According to r2SCAN, Zr₂AlSi₂ [C2/c] has a formation enthalpy of -0.77 eV/atom. At the PBEsol level, TbCuGeH2 [P63/mmc] shows a formation enthalpy of -0.55 eV/atom. At the HSE06 level, Y2SiSe [R-3m] shows a formation enthalpy of -1.51 eV/atom. At the HSE06 level, FeSnPb [Ima2] (remark: doubtful) shows a formation enthalpy of 0.16 eV/atom. Experiment gives FeCO3 (R-3c) a formation enthalpy of -747.68 kJ/mol (siderite, 298 K). At the RPBE level, calcite-type iron(II) carbonate shows a formation enthalpy of -1.07 eV/atom. According to N12, YAgSSe [R3̄m] has a formation enthalpy of -1.15 eV/atom. Experimentally, HfRh (Pm-3m) has a formation enthalpy of -191.6 kJ/mol, or -0.9929 eV/atom (experimental value quoted from Topor and Kleppa). At the RPA level, CsCl-type HfRh (on the r2SCAN structure) shows a formation enthalpy of -0.84 eV/atom. At the PBEsol level, Sc2O [I41/amd] shows a formation enthalpy of -2.10 eV/atom.